Simulation summary

With HSE (33% exact exchange) defect energies in mass action, we obtain for CuI–20% CuBr solid solution with 10^16.5 cm⁻³ Li doping, grown at 350 °C (anion share 0.81) a log₁₀ of the hole density in cm⁻³ of 20.15 and a log₁₀(compensating charge density/cm⁻³) of 14.
Calculations on PtMgSc in Fddd with DFT (PBE) yield a total magnetic moment per atom of 0.00 μ_B/atom.
Calculations on AlLiF4 in I-4 with r²SCAN+rVV10 yield a computed band gap E_g of 8.06 eV.
Calculations on NaIr4CdSi4 in P4/mmm with DFT (r2SCAN) yield a volume of 16.2 Å³ per atom.
Calculations on InNi2Sc in Fm-3m with DFT-LDA yield a volume of 14.2 Å³ per atom.
With r²SCAN+rVV10, we obtain for K3O(N3) in Cc a theoretical density of 2.17 g/cm³ and a cohesive energy E_c of 3.49 eV atom⁻¹.
Calculations on β-K2SO4-type Cs2SeO4 in Pnma with DD-r²SCANH with spin-orbit coupling yield a difference between the lowest direct and fundamental band gaps (E_dir − E_g) in DD-r2SCANH of 0.02 eV.
Calculations on Zr2Si2AsTe in P4/nmm with r²SCAN+rVV10 yield a ΔE_f of -0.89 eV atom⁻¹.
Calculations on B4As3N in P-43m with PET-OMAD-S (machine-learned potential) yield a B_0 of 173 GPa.
With DFT (r2SCAN), we obtain for Sr5Fe2O9 in I4/mmm a volume of 13.6 Å³ per atom.
With HSEsol, we obtain for CuBa2O2Br in R-3m a computed smallest valence-to-conduction band separation at the same k-point of 3.80 eV, a theoretical density of 4.94 g/cm³ and an energy relative to the most stable decomposition products of -49 meV per atom.
Calculations on MoTaC2 in P-3m1 with DFT (PBEsol) yield a theoretical density of 11.47 g/cm³, an average nearest-neighbor distance ⟨d_NN⟩ of 2.217 angstrom, a cell parameter a of 2.978 angstrom, a c of 5.672 angstrom and a mean distance between the molybdenum site and the 6 closest atoms of 2.205 angstrom.
Calculations on Au4TiTe4 in P-43m with hybrid DFT (HSE06) yield a computed smallest valence-to-conduction band separation at the same k-point of 1.18 eV.
Calculations on MgK2Br4 in I4/mmm with r²SCAN+rVV10 yield a minimum optical vibrational frequency of 41 cm^-1, a wavenumber of the highest vibrational mode at the Brillouin zone center with TO–LO splitting of 288 cm^-1 and a combined spectral width of the hyperbolic regions of 127 cm^-1.
With r²SCAN+rVV10, we obtain for TlCdCl3 in Pnma a volume of 25.7 Å³ per atom. In the lab, it shows a volume of 26.44 Å³/atom (diffraction).
Calculations on VLiRb2S4 in Fddd with DFT (PBE) yield a volume of 29.3 Å³ per atom. As measured, it has a volume of 27.53 Å³/atom (diffraction).
With r²SCAN+rVV10, we obtain for FeS in P42/mnm a theoretical density of 3.93 g/cm³, an energy relative to the most stable decomposition products of 44 meV per atom, a cohesive energy E_c of 4.49 eV atom⁻¹ and a N(E_F) of 0.71 per eV per atom. When FeS (NiAs type, P63/mmc) is measured, the cohesive energy is 4.14 eV per atom. When FeS (hexagonal) is measured, the density is 4.84 g/cm³.
Calculations on 2H-Ag (uniaxial [1-100] strain of +3%, laterally clamped) with CHGNet 0.3.0 (machine-learned potential) yield a lowest optical-branch frequency at the BZ center (negative for an imaginary mode) of 52.42 cm^-1.
Calculations on NaSrBiF6 in Imm2 with DFT (r2SCAN) yield a theoretical density of 5.31 g/cm³, an energy relative to the most stable decomposition products of 27 meV per atom and a cohesive energy E_c of 4.40 eV atom⁻¹.
Calculations on WLaN3 in C2/c with DFT (r2SCAN) yield a theoretical density of 5.98 g/cm³, an energy relative to the most stable decomposition products of 129 meV per atom and a cohesive energy E_c of 6.34 eV atom⁻¹.
With r²SCAN+rVV10, we obtain for ZnS in R-3m a theoretical density of 4.03 g/cm³ and a cohesive energy E_c of 3.19 eV atom⁻¹. Experimentally, ZnS (phase not stated) has a density of 4.08 g/cm³ (CVD) and a cohesive energy of 3.18 eV per atom (bulk 3D crystal).
Calculations on Mn2Zn4As2Te3 in I-4m2 with DFT (r2SCAN) yield a total magnetic moment per atom of 0.00 μ_B/atom.
Calculations on Cu2MgGe in Fm-3m (using the LiCu2Ge cell parameters) with MS2 yield a density of electronic states g(E) within roughly 0.2 eV on either side of the Fermi level of 0.191 states/eV per atom and an average v_F of 7.824 10⁵ m/s.
With RPBE, we obtain for cubic CaZrF6 in Fm-3m (compare: mixture) a RPBE equilibrium volume of 20.68 Å³ per atom and a RPBE formation energy of -3.787 eV atom⁻¹.
With DFT (PBEsol), we obtain for c-BN (P = 2 GPa) a volume of 5.8 Å³ per atom. When BN (F-43m) at ambient pressure is measured, the volume is 5.91 Å³/atom (diffraction).
Calculations on Au2RbCs in Cmcm with DFT (PBE) yield a total magnetic moment per atom of 0.00 μ_B/atom.
With rev-vdW-DF2, we obtain for AcBa2Li2N3 in P3m1 a total magnetic moment per atom of 0.00 μ_B/atom.
Calculations on CuCsO in Cmcm with DFT (r2SCAN) yield a ΔE_f of -1.07 eV atom⁻¹.
Calculations on the (110) surface of SrCd in Pm-3m (14.0 Å film) with DFT (r2SCAN) yield a specific surface energy of 0.56 J m⁻².
Calculations on Cr2MnSe4 in Fd-3m with r²SCAN+rVV10 yield a computed band gap E_g of 0.60 eV.
Calculations on CuCoNb6 in Pm-3 (using the Mo6CoCu cell parameters) with MS2 yield a computed band gap E_g of 0.00 eV.
Calculations on Tl3SbO3 in R3m with DFT (r2SCAN) yield a computed E_g^dir of 1.952 eV.